monoclinic Ag<sub>2</sub>CO<sub>3</sub> / r2SCAN+rVV10 / frequency of the highest optical mode at q = 0 neglecting LO–TO splitting: 1521 1/cm / absolute Raman efficiency of the dominant line in the 120–400 cm⁻¹ window: 184.4 10⁻⁹ per cm and steradian / Raman area ratio A<sub>peak</sub>/A<sub>total</sub> (strongest peak within 120–400 cm⁻¹ over full spectrum): 16 % / Raman efficiency summed over all non-longitudinal modes between 120 and 400 cm⁻¹: 678.0 10⁻⁹ per cm and steradian
CuC<sub>2</sub>N<sub>3</sub> [Cmcm, no. 63] / r2SCAN+rVV10 / frequency of the highest optical mode at q = 0 neglecting LO–TO splitting: 2397 1/cm / phonon frequency ω of the strongest Raman-active mode with 120 < ω < 400 cm⁻¹: 254 1/cm / absolute Raman efficiency of the dominant line in the 120–400 cm⁻¹ window: 1863.9 10⁻⁹ per cm and steradian / Raman area ratio A<sub>peak</sub>/A<sub>total</sub> (strongest peak within 120–400 cm⁻¹ over full spectrum): 26 % / Raman efficiency summed over all non-longitudinal modes between 120 and 400 cm⁻¹: 2121.6 10⁻⁹ per cm and steradian; vs lab value: highest zone-centre phonon = 2294 cm⁻¹ (powder, Raman and infrared spectroscopy)